Computed values

crystal & space group & case & functional & result & experiment \\
\hline
C54 titanium disilicide & - & - & AM05 & length of lattice vector a 4.745 Å; unit-cell edge length b 8.138 Å; lattice parameter c 8.505 Å & a = 4.8, b = 8.268, c = 8.552 Å (diffraction, on the paper's own axes) \\
LiSr2AgO4 & P4/mmm & -3% uniaxial strain along [001] & DFT-HSE06 & softest optical mode frequency at q = 0 (negative if unstable) 107.5 cm^-1 & - \\